DFT results

hybrid DFT (HSE06) run on orthorhombic BF6In3 in Cmcm finished: calculated band gap = 2.57 eV
r2SCAN+rVV10 run on 413 MAX phase AlTi4N3 (0001) deposited on tetragonal PtS (110) finished: shortest distance across = 2.44 Å, interface dipole = -0.26 eV
DFT (r2SCAN) run on monoclinic Ba8GeSn2 in C2/m finished: sizes of spin moments (with spin-orbit coupling, Ba) = 0.14 μB, net spin moment (with spin-orbit coupling) = 3.87 μB per formula unit
hybrid DFT (HSE06) run on monoclinic BrClH4O2Sr in Cm (remark: doubtful: it relaxed to a cell whose proportions differ from the given one's by over 8%) finished: formation energy = -1.56 eV per atom
DFT (r2SCAN) run on amorphous Hf0.75Sr0.25O1.126N0.416 (remark: a learned potential made the glass) finished: static dielectric constant = 18.238
optB88-vdW run on orthorhombic Mo2Si4TiZr in Pmm2, tantalum substituting for zirconium, 1 of 4 replaced (remark: doubtful: it includes the strain energy of another functional's geometry) finished: substitution energy = 0.26 eV
DFT (r2SCAN) run on rhombohedral Li7NbO6 in R3, 300 K finished: lattice thermal conductivity (a) = 3.4 W/(m K), lattice thermal conductivity (b) = 3.4 W/(m K), lattice thermal conductivity (c) = 4.7 W/(m K)
DFT (r2SCAN) run on monoclinic Ni3Rh4 in Cm (remark: metallic, and in good metals electrons carry most of the heat) finished: bulk over shear modulus = 2.02, longitudinal sound speed = 5.88 km/s, transverse sound speed = 3.21 km/s, mean sound speed = 3.58 km/s, Debye temperature = 458 K, minimum lattice thermal conductivity = 1.3 W/(m K)
DFT (r2SCAN) run on orthorhombic Al2Sr3Zn2 in Pbcm finished: plasma frequency = 1.21 eV, rms Fermi velocity = 2.32 ×10⁵ m/s, resistivity times mean free path = 86.3 ×10⁻¹⁶ Ω m², lowest plasma frequency = 0.95 eV, highest plasma frequency = 1.36 eV, resistivity times mean free path along best axis = 66.5 ×10⁻¹⁶ Ω m²
hybrid DFT (HSE06) run on zinc-blende gallium(III) antimonide, vacant antimony site complexed with a gallium-on-antimony antisite defect (remark: Ga_Sb–v_Sb(-3) can rearrange into a lower defect; the host may rearrange around Ga_Sb–v_Sb(-3); Ga_Sb–v_Sb can rearrange into a lower defect) finished: net spin moment (charge -3) = 0 μB
DFT (LDA) run on tetragonal BeSe (beryllium selenide) in P42/mnm, -2% uniaxial strain parallel to [001] finished: calculated band gap = 2.74 eV; vs measured: unstrained BeSe (F-43m): band gap = 4.2 eV
r2SCAN+rVV10 and r2SCAN run on SrYAgSe3 in Cmcm finished: mean longitudinal polar phonon = 23 meV
DD-RSH-CAM run on monoclinic HfSe3 (hafnium triselenide) in P21/m, arsenic substituting for selenium, site multiplicity 2, Wyckoff letter e, coordinates 0.61 0.25 0.83 (remark: further charges may be stable) finished: transition level above valence band (+3/+1) = 0.02 eV, transition level below conduction band (+3/+1) = 1.00 eV, transition level above valence band (+1/0) = 0.21 eV, transition level below conduction band (+1/0) = 0.80 eV, transition level above valence band (0/-1) = 0.64 eV, transition level below conduction band (0/-1) = 0.38 eV
DFT (r2SCAN) run on monoclinic Ag5Ba16Pt3 in Cm finished: mean Bader charge (Ba) = 0.84 e, mean Bader charge (Pt) = -1.91 e, mean Bader charge (Ag) = -1.55 e
rev-vdW-DF2 run on orthorhombic SnTe4Zr in Imm2 finished: formation energy = -0.55 eV per atom
hybrid DFT (HSE06) run on trigonal Br6IrLiRb2 in P-3m1, (11-20) biaxial strain, ε_∥ = +2.4%, ε_⊥ = 0 finished: calculated smallest direct gap = 3.258 eV
DFT (r2SCAN) run on monoclinic Ca2O6RhRu in P21/c finished: elastic constant (C46) = -2.9 GPa
DFT (r2SCAN) run on monoclinic F5GaZr in P21/c finished: field gradient Vzz (Ga) = 5.26 ×10²¹ V/m², field gradient's asymmetry (Ga) = 0.58, quadrupole coupling size (Ga) = 21.7 MHz, highest NQR line (Ga) = 11.5 MHz, field gradient Vzz (Zr) = -4.38 ×10²¹ V/m², field gradient's asymmetry (Zr) = 0.69
DFT (r2SCAN) run on tetragonal AgBiCr2F8 in I422 finished: magnetic moment = 0.67 μB per atom
DFT (PBEsol) run on Pb2SiGe2 in Cm finished: lowest optical phonon at the zone centre (negative if imaginary) = 10.27 cm⁻¹
hybrid DFT (HSE06) run on InAlTe3 in Cc, Al vacancy finished: transition level above valence band (+1/0) = 0.26 eV, transition level below conduction band (+1/0) = 1.34 eV, transition level above valence band (0/-1) = 0.42 eV, transition level below conduction band (0/-1) = 1.19 eV, transition level above valence band (-1/-2) = 1.21 eV, transition level below conduction band (-1/-2) = 0.39 eV
hybrid DFT (HSE06) run on cubic NNi3Sn in Pm-3m finished: lowest optical phonon at the zone centre (negative if imaginary) = 67.36 cm⁻¹
hybrid DFT (HSE06) run on Sm2Te2S in Cmcm (remark: 4f levels left out) finished: calculated band gap = 0.56 eV
r2SCAN+D3(BJ) run on orthorhombic BiF3 (bismuth fluoride) in Cmcm finished: volume = 13.4 Å³ per atom; vs measured: BiF3 (Fm-3m): volume = 12.09 Å³/atom (295 K, diffraction)